Computed values

hafnium tungsten ruthenium carbide HfWRuC [No. 187] / PET-OMAD-S (machine-learned potential) / elastic constant C44: 67.46 GPa / Poisson's ratio (Hill average): 0.321 / longitudinal speed of sound in a polycrystal: 5.139 km/s / transverse speed of sound in a polycrystal: 2.637 km/s / elastic Debye temperature: 368.7 K
AgPN$_2$ [No. 122] / PET-MAD-S 1.6 (machine-learned potential) / elastic constant C44: 91.87 GPa / Poisson's ratio (Hill average): 0.314 / longitudinal speed of sound in a polycrystal: 6.798 km/s / transverse speed of sound in a polycrystal: 3.540 km/s / elastic Debye temperature: 529.0 K
intermetallic TiAgNiAl [No. 99] / MACE-MPA-0 (machine-learned potential) / elastic constant C44: 71.36 GPa / Poisson's ratio (Hill average): 0.323 / longitudinal speed of sound in a polycrystal: 5.293 km/s / transverse speed of sound in a polycrystal: 2.707 km/s / elastic Debye temperature: 367.1 K
intermetallic NbRuRhCu [No. 99] / PET-OMat-S (machine-learned potential) / elastic constant C44: 76.37 GPa / Poisson's ratio (Hill average): 0.347 / longitudinal speed of sound in a polycrystal: 5.447 km/s / transverse speed of sound in a polycrystal: 2.634 km/s / elastic Debye temperature: 360.7 K
α-NaFeO2-type BiKS$_2$ / PET-OMAD-S (machine-learned potential) / elastic constant C44: 26.14 GPa / Poisson's ratio (Hill average): 0.245 / longitudinal speed of sound in a polycrystal: 3.848 km/s / transverse speed of sound in a polycrystal: 2.236 km/s / elastic Debye temperature: 247.5 K
VTi$_2$CN$_2$ [No. 139] / PET-MAD-S 1.6 (machine-learned potential) / elastic constant C44: 108.8 GPa / Poisson's ratio (Hill average): 0.252 / longitudinal speed of sound in a polycrystal: 9.106 km/s / transverse speed of sound in a polycrystal: 5.245 km/s / elastic Debye temperature: 821.1 K
TiN [Fm-3m], on the lattice of TiC / DFT-PBEsol / elastic constant C44: 159.5 GPa / Poisson's ratio (Hill average): 0.203 / longitudinal speed of sound in a polycrystal: 9.355 km/s / transverse speed of sound in a polycrystal: 5.712 km/s / elastic Debye temperature: 874.6 K; vs experiment: unstrained TiN (Fm-3m): Poisson's ratio 0.222 (ceramic, hot isostatically pressed at 180 MPa, about 99.3% dense, vibrating discs), longitudinal speed of sound 9.4 km/s (Brillouin scattering), transverse speed of sound 5.72 km/s (Brillouin scattering), Debye temperature 650 K; unstrained TiN (cubic, Fm-3m): C44 170 GPa
rock salt NaBr [No. 225], P = 6 GPa / DFT-PBE / elastic constant C44: 10.38 GPa / Poisson's ratio (Hill average): 0.321 / longitudinal speed of sound in a polycrystal: 4.278 km/s / transverse speed of sound in a polycrystal: 2.198 km/s / elastic Debye temperature: 259.0 K; vs experiment: NaBr (Fm-3m) at ambient pressure: transverse speed of sound 1.885 km/s (298 K), Debye temperature 224 K (calorimetric, from low-temperature T^3 dependence); NaBr (NaCl structure, Fm-3m) at ambient pressure: longitudinal speed of sound 3.33 km/s (polycrystal, derived from elastic constants and density, VRH average); NaBr (rock salt, Fm-3m) at ambient pressure: Poisson's ratio 0.254 (300 K, Hill average of single-crystal elastic constants, ultrasonic pulse); NaBr (rock-salt, Fm-3m) at ambient pressure: C44 9.7 GPa (single crystal, 293 K)
Ca2ZnN2 [I4/mmm] / DFT-PBEsol / elastic constant C44: 28.60 GPa / Poisson's ratio (Hill average): 0.269 / longitudinal speed of sound in a polycrystal: 6.423 km/s / transverse speed of sound in a polycrystal: 3.611 km/s / elastic Debye temperature: 477.6 K
B2 AlRu [No. 221] / PW91 / elastic constant C44: 122.0 GPa / Drude plasma energy (mean over directions): 7.676 eV / resistivity times mean free path, ρλ (mean over directions): 5.636 10⁻¹⁶ Ω m² / Poisson's ratio (Hill average): 0.281 / longitudinal speed of sound in a polycrystal: 6.651 km/s / transverse speed of sound in a polycrystal: 3.671 km/s; vs experiment: Poisson's ratio 0.28 (polycrystal, experimental column of Table 8)
intermetallic LiPtAl$_2$ [No. 225] / DFT-PBEsol / elastic constant C44: 112.2 GPa / Poisson's ratio (Hill average): 0.282 / longitudinal speed of sound in a polycrystal: 5.407 km/s / transverse speed of sound in a polycrystal: 2.980 km/s / elastic Debye temperature: 412.7 K
fcc Cu, P = 3 GPa / DFT-PBEsol / elastic constant C44: 98.43 GPa / Poisson's ratio (Hill average): 0.344 / longitudinal speed of sound in a polycrystal: 5.273 km/s / transverse speed of sound in a polycrystal: 2.571 km/s / elastic Debye temperature: 384.8 K; vs experiment: Cu (Fm-3m) at ambient pressure: longitudinal speed of sound 4700 m/s (typical value), transverse speed of sound 2.26 km/s (polycrystal, 293 K); Cu (fcc, Fm-3m) at ambient pressure: C44 75.1 GPa (single crystal, 298 K), Poisson's ratio 0.35, Debye temperature 315 K (298 K)